Computed values

## LiGaSe₂ (Pna2₁, orthorhombic)
HSE06 results
computed E_g^dir: 3.21 eV
computed E_g (with SOC): 3.09 eV
experiment: band gap 3.13 eV (295 K, optical transmittance), band gap 3.66 eV (at 80 K, from the optical absorption edge, on a single crystal)

## Sn₂SiO₄ (P2/c, monoclinic)
r2SCAN+rVV10 results
computed E_g^dir: 1.64 eV

## Sr2NiTiO6 (Fm-3m)
r2SCAN+U results
computed E_g^dir: 0.55 eV

## Sc₃Ga₅O₁₂ (Ia3̄d, cubic)
HSE06 results
computed E_g^dir: 5.45 eV
computed E_g (with SOC): 5.44 eV

## WP₄O₁₃ (P1̄, triclinic)
HSE06 results
computed E_g^dir: 3.37 eV
computed E_g (with SOC): 3.29 eV
computed smallest same-k valence-to-conduction gap with SOC: 3.29 eV

## H2SO4 (P21/c)
r2SCAN+rVV10 results
computed E_g^dir: 7.06 eV

## C24H10Br2F8N4 (P-1)
HSE06 results
computed E_g^dir: 2.84 eV
computed E_g (with SOC): 2.81 eV

## InBrCl₄ (C2/c, monoclinic)
HSE06 results
computed E_g^dir: 3.97 eV
computed E_g (with SOC): 3.75 eV

## ZrAs₂O₅ (P2/c, monoclinic)
r2SCAN+rVV10 results
computed E_g^dir: 3.55 eV

## Zn₁₉S₁₈ (P3m1, trigonal)
HSE06 results
computed E_g^dir: 2.17 eV

## CrUF₆ (C2/m, monoclinic)
HSE06 results
computed E_g^dir: 2.39 eV

## C₁₆H₁₈O₆ (P1̄, triclinic)
r2SCAN+rVV10 results
computed E_g^dir: 2.60 eV

## Sc₂Sn₃TeO₁₂ (Cmmm, orthorhombic)
HSE06 results
computed E_g^dir: 3.57 eV

## Na2EuMgSb2 (Pmc21)
HSE06 results
computed E_g^dir: 1.01 eV

## C14H16N2O6Zn (P-1)
HSE06 results
computed E_g^dir: 4.39 eV
computed E_g (with SOC): 4.34 eV

## Ba₂SiSe₄ (P2₁/m, monoclinic)
HSE06 results
computed E_g^dir: 3.26 eV
computed E_g (with SOC): 3.21 eV

## RbBa₂Ni₂F₉ (R3m, rhombohedral)
r2SCAN+U results
computed E_g^dir: 5.26 eV

## Ag₂SiSe₃ (Cmc2₁, orthorhombic)
HSE06 results
computed E_g^dir: 1.80 eV
computed E_g (with SOC): 1.47 eV

## MgH₂P₂O₆·4H₂O (P1̄, triclinic)
HSE06 results
computed E_g^dir: 7.53 eV
computed E_g (with SOC): 7.13 eV

## CuSeO₄·5H₂O (P1̄, triclinic)
r2SCAN+rVV10 results
computed E_g^dir: 1.63 eV

## CoTeCl (C2/m, monoclinic)
HSE06 results
computed E_g^dir: 1.93 eV
computed E_g (with SOC): 1.58 eV
computed smallest same-k valence-to-conduction gap with SOC: 1.90 eV

## KCaMnCl₆ (C2/c, monoclinic)
HSE06 results
computed E_g^dir: 1.87 eV

## Cs₃PdH₅ (P4/mbm, tetragonal)
HSE06 results
computed E_g^dir: 3.38 eV
computed E_g (with SOC): 3.16 eV

## Sr2(O2)(OH)2 (C2/m)
HSE06 results
computed E_g^dir: 4.98 eV
computed E_g (with SOC): 4.64 eV

## LiHI (C2/m, monoclinic)
HSE06 results
computed E_g^dir: 6.09 eV
computed E_g (with SOC): 5.44 eV
computed smallest same-k valence-to-conduction gap with SOC: 5.77 eV

## RbBaAs (F4̄3m, cubic)
HSE06 results
computed E_g^dir: 1.83 eV

## InGeF₃ (P2₁, monoclinic)
HSE06 results
computed E_g^dir: 3.15 eV
computed E_g (with SOC): 2.54 eV

## YBiNi2O6 (R3)
r2SCAN+U results
computed E_g^dir: 1.48 eV
computed E_g (with SOC): 1.36 eV

## Ag2S3 (Fdd2)
HSE06 results
computed E_g^dir: 1.76 eV
computed E_g (with SOC): 1.71 eV

## CuCd₂GaSe₄ (I4̄2m, tetragonal)
r2SCAN results
computed E_g^dir: 0.54 eV

## CH₄N₈O₄ (Pc, monoclinic)
HSE06 results
computed E_g^dir: 4.13 eV
computed E_g (with SOC): 4.11 eV

## MgAl2TeSe3 (P1)
HSE06 results
computed E_g^dir: 3.25 eV
computed E_g (with SOC): 3.12 eV
computed smallest same-k valence-to-conduction gap with SOC: 3.12 eV